Task: estimate the r²SCAN result for HfFe2SiC in Cmcm.
Answer: abs(m_spin) on Fe (SOC) 1.73 μ_B

Task: estimate the r²SCAN result for triclinic CsB9H14 in P-1.
Answer: E_above_hull 71 meV per atom, E_coh per atom 3.90 eV/atom and density 1.68 g/cm³

Task: estimate the r2SCAN+rVV10 result for CeAm3As4 in Cmmm.
Answer: atomic volume 26.1 A^3/atom

Task: estimate the GGA-PBEsol result for AlGaTe3 in Cc (+1% biaxial strain in the (100) plane).
Answer: atomic volume 31.5 A^3/atom

Q: What does PBEsol+DMFT give for tetragonal Mn2AgAl3 in P4/mmm (under uniaxial strain of -4.5% in the [001] direction, other dimensions fixed)?
A: The max. long-lived d moment (PM state) is 1.857 μ_B and the largest instantaneous d-shell moment m_inst is 2.500 μ_B.

Q: What does r2SCAN+rVV10 give for hexagonal Ho6CoBi2 in P-62m?
A: The second-order elastic constant C11 is 98.1 GPa, the second-order elastic constant C12 is 60.1 GPa, the second-order elastic constant C13 is 41.0 GPa, the second-order elastic constant C33 is 95.8 GPa and the second-order elastic constant C44 is 47.6 GPa.

Task: estimate the r²SCAN result for tetragonal Ca2Zn3InAl4 in P-4m2.
Answer: ε′(633 nm) 4.7 and ε2 at 633 nm 26

Q: What does r²SCAN give for Ti6Mn5Co in Immm?
A: The EFG Vzz (Co) is 0.50 ×10²¹ V/m², the asymmetry parameter of the electric field gradient at Co is 0.62, the magnitude of CQ(Co) is 5.08 MHz and the highest nuclear quadrupole resonance frequency of cobalt is 1.04 MHz.

Q: What does r2SCAN+rVV10 give for monoclinic C12H8Ag2FeN8 in C2/c?
A: The second-order elastic constant C46 is 0.4 GPa.

Task: estimate the r²SCAN result for amorphous Cu61Si39 (remark: a learned potential made the glass; some cells are partly ordered; this method failed its lab check).
Answer: thermal conductivity k at 300 K 5.77 W m⁻¹ K⁻¹, electronic thermal conductivity κe at T = 300 K 5.25 W m⁻¹ K⁻¹ and vibrational thermal conductivity κ_vib (300 K) 0.52 W m⁻¹ K⁻¹

Q: What does PET-OMAD-S+D3(BJ) (machine-learned potential) give for Pb substituting for Al (next to 4 As) in GaAl3PAs3 in Amm2 (1 in 18)?
A: The substitutional energy is 1.66 eV.

Q: What does GGA-PBEsol give for tetragonal ordered YCoSi0.75Ge0.25 in I4mm?
A: The bulk modulus B is 103 GPa.

Q: What does r2SCAN with spin–orbit coupling give for triclinic NaAuF5 in P-1?
A: The valence-band spin splitting is 0.00 meV, the valence-band linear Rashba/Dresselhaus spin-splitting coefficient is 0.00 eV Å, the spin-splitting energy ΔE (CB) is 0.00 meV and the k-linear conduction-band spin-splitting coefficient is 0.00 eV Å.

Q: What does a hybrid's calculation of manganese's light (HSE06 ΔSCF on r2SCAN+U's structure, scaled to measurement) give for monoclinic Mg2SnF6 in C2/c?
A: The Eem(Mn²⁺) is 2.157 eV.

Task: estimate the rSCAN result for Ta2WCo in Fm-3m (remark: doubtful: it includes the strain energy of another functional's geometry).
Answer: ΔHf -0.09 eV/atom

Task: estimate the r²SCAN result for NaSr2GaP3 in C2/m.
Answer: P–P nearest-neighbor distance 2.25 Å, NN Ga–P separation 2.37 Å, NN Na–P separation 2.72 Å and NN Sr–P separation 3.02 Å